Calculations on LaPt3Cu2 (P6/mmm) with r2SCAN yield an E_hull of 0.0 meV per atom, an atomisation energy per atom of 5.54 eV/atom, an electronic DOS g(E_F) of 0.43 per eV per atom, a Sommerfeld parameter γ from the bare DOS at E_F of 6.12 mJ/(mol K²), a D_calc of 13.59 g cm⁻³ and a ΔE_f with SOC of -0.731 eV/atom. With r2SCAN, we obtain for ScAu4 (I4/m) an E_hull of 0.0 meV per atom, an atomisation energy per atom of 4.13 eV/atom, an electronic DOS g(E_F) of 0.29 per eV per atom, a Sommerfeld parameter γ from the bare DOS at E_F of 3.40 mJ/(mol K²), a D_calc of 15.62 g cm⁻³ and a ΔE_f with SOC of -0.597 eV/atom. Experiment gives ScAu4 (I4/m) a formation enthalpy of -286.5 kJ/mol (high-temperature direct synthesis calorimetry).